Task: estimate the optB88-vdW result for α-Sn (Fd-3m) (+1% biaxial strain in the (111) plane).
Answer: average volume per atom 37.1 Å³/atom
Measurements on unstrained Sn (Fd-3m) find a volume of 34.19 Å³/atom (diffraction).

Q: What does rVV10 give for GePbSe2Sn2Te2 (Pm) (+0.8% biaxial strain in the (001) plane)?
A: The average volume per atom is 31.4 Å³/atom.

Q: What does HSE06 give for KNaIn2Si2 (P4mm)?
A: The average volume per atom is 26.8 Å³/atom.

Q: What does HSE06 give for As2GaIn4P3 (Imm2) (-1% biaxial strain in the (001) plane)?
A: The average volume per atom is 25.3 Å³/atom.

Q: What does r²SCAN+SOC give for V3Zn6AlGa2 (C2/m)?
A: The average volume per atom is 13.7 Å³/atom.

Q: What does r²SCANh give for C15 V2Zr (Fd-3m)?
A: The average volume per atom is 17.6 Å³/atom.
In experiments on V2Zr (Fd-3m), the volume is 17.15 Å³/atom (diffraction).

Q: What does r2SCAN give for CuCoMn4S8 (copper cobalt manganese sulfide) (F-43m)?
A: The average volume per atom is 17.3 Å³/atom.

Task: estimate the r2SCAN result for Zr4V2In3C3 (zirconium vanadium indium carbide) (C2/c).
Answer: average volume per atom 16.5 Å³/atom

Task: estimate the r2SCAN result for Ta2Mo5 intermetallic (R-3m).
Answer: average volume per atom 16.3 Å³/atom

Q: What does r2SCAN give for Pt9CuSn2 (P4/mmm)?
A: The average volume per atom is 15.7 Å³/atom.

Q: What does PBEsol give for B4P2AsSb (Pmm2) (at 20 GPa)?
A: The average volume per atom is 12.1 Å³/atom.

Task: estimate the r2SCAN result for BaCu3Si2 (barium copper silicide) (C2/m).
Answer: average volume per atom 18.9 Å³/atom

Task: estimate the r²SCAN+U result for Ni2O7P2 (C2/c).
Answer: average volume per atom 11.0 Å³/atom
Experimentally, Ni2O7P2 (P21/c) has a volume of 10.71 Å³/atom (diffraction).

Q: What does HSE06 give for pyrochlore O7Ti2Yb2?
A: The average volume per atom is 11.4 Å³/atom.
Experiment gives O7Ti2Yb2 (Fd-3m) a volume of 11.68 Å³/atom (diffraction).

Q: What does r2SCAN give for Ca2O6RuSb (P2_1/c)?
A: The average volume per atom is 11.8 Å³/atom.

Task: estimate the r2SCAN result for NiAl5 intermetallic (P4/mmm).
Answer: average volume per atom 14.6 Å³/atom